Benchmark for marcasite-type FeSe2

Volume. Calculations give 17.07 Å³/atom with RPBE, 16.55 Å³/atom with PBE0, 18.78 Å³/atom with vdW-DF2, 16.53 Å³/atom with HSE, 15.89 Å³/atom with PET-OMAD-S (machine-learned potential), 16.43 Å³/atom with optB86b-vdW, 16.09 Å³/atom with PBE+D3(BJ), 15.51 Å³/atom with DFT-LDA, 16.72 Å³/atom with GGA-PBE, 21.55 Å³/atom with PBE+U, 16.94 Å³/atom with revPBE, 15.82 Å³/atom with AM05, 16.45 Å³/atom with r²SCAN and 16.46 Å³/atom with rev-vdW-DF2. In the lab it is 16.51 Å³/atom (148 K, diffraction), 16.48 Å³/atom (50 K, diffraction), 16.58 Å³/atom (diffraction) and 16.52 Å³/atom (198 K, diffraction).

Lattice thermal conductivity at 300 K. Calculations give 26.17 W/(m K) with PET-OMAD-S (machine-learned potential), 27.35 W/(m K) with r²SCAN, 26.63 W/(m K) with PET-OMat-S (machine-learned potential), 27.35 W/(m K) with PET-MAD-S 1.6 (machine-learned potential), 33.18 W/(m K) with PET-OMat-S+D3(BJ) (machine-learned potential), 27.54 W/(m K) with Boltzmann equation in r2SCAN and 29.92 W/(m K) with GGA-PBEsol. Experiment gives 7.96 W/(m K) (thermal conductivity, polycrystal, 99.7% dense, 300 K, less the electrons' part, laser flash).

Entropy at 300 K. Calculations give 76.53 J/(K mol FeSe2) with GGA-PBEsol, 77.58 J/(K mol FeSe2) with r²SCAN and 80.07 J/(K mol FeSe2) with PET-OMAD-S (machine-learned potential). In the lab it is 20.76 cal/(mol K) (standard entropy, ferroselite, 298 K), 86.82 J/(mol K) (standard entropy, 298 K) and 86.91 J/(mol K) (standard entropy, 298.15 K, evaluated compilation).